Calculated properties

1. C3BrN (space group P21/m), at 1 GPa: DD-r²SCANH calculated lowest direct bandgap 6.041 eV
2. GaIn2Au8 (space group Immm, #71): r2SCAN occupation n_4s per Ga atom 1.3, gallium 4s band centre (filled states only, Fermi level at zero) -7.52 eV, occupation n_4p per Ga atom 2.6, gallium 4p band centre (filled states only, Fermi level at zero) -4.32 eV
3. Hf2Ba3S7 (space group Cmmm, #65): HSE06 calculated smallest valence-to-conduction band separation at the same k-point 1.51 eV, calculated fundamental gap including spin–orbit effects 1.41 eV, calculated smallest same-k valence-to-conduction gap with SOC 1.45 eV
4. K2CeP2O8 (space group P21/c, #14): r2SCAN rigidity modulus 36.1 GPa, E 89.3 GPa, Poisson's ratio 0.24, density ρ 3.82 g/cm^3, incompressibility K 55.3 GPa, Ranganathan–Ostoja-Starzewski anisotropy index 0.38; vs experiment: bulk modulus 52 GPa (monoclinic, high-pressure powder XRD)